Within r²SCAN+rVV10, spinel Mn ferrite is found to have a site magnetic moment (max.) of 3.86 μ_B, a net magnetization of 0.78 T, an abs(P(EF)) of 100 % and an energetic preference for ferromagnetism over the lowest-lying alternative ordering of -299 meV per magnetic atom. In the lab, MnFe2O4 (Fd-3m) shows an ordered moment of 4.6 μB (spinel, for Mn, 4.2 K, tetrahedral A-site average, about 81% Mn, rest Fe, neutron diffraction) and a saturation magnetisation of 0.515 T (spinel, 290 K).
Within r2SCAN meta-GGA, BrO4WY (C2/m, no. 12) is found to have a calculated bandgap of 2.6 eV.
Al2Ba2GeSi (Imm2, no. 44) was studied in isotropic Eliashberg theory in PBEsol, where its superconducting critical temperature Tc from the isotropic Eliashberg equations equals 6.0 K.
Within r2SCAN meta-GGA, AlB2Na3O6 (P-3, no. 147) is found to have a density ρ of 2.83 g/cc and a cohesive energy per atom of 5.53 eV atom⁻¹.
VMnP4 (Cm) was studied in r2SCAN meta-GGA, where its mean atomic volume equals 13 Å³ per atom.
fluorite-type SrCl2 (Fm-3m) (-4.5% uniaxial strain along [111], other dimensions held) was studied in LDA (VWN), where its calculated minimum direct band gap equals 5.112 eV. Experiment gives unstrained SrCl2 (Fm-3m) a band gap of 7.5 eV (Cl K and L2).
As4Be4LiRb3 (Cm, no. 8) was studied in r²SCAN+rVV10, where its total magnetic moment per atom equals 0.0 Bohr magnetons per atom.
Within r2SCAN meta-GGA, CaH6ReSc (F-43m, no. 216) is found to have a mean atomic volume of 9 Å³ per atom.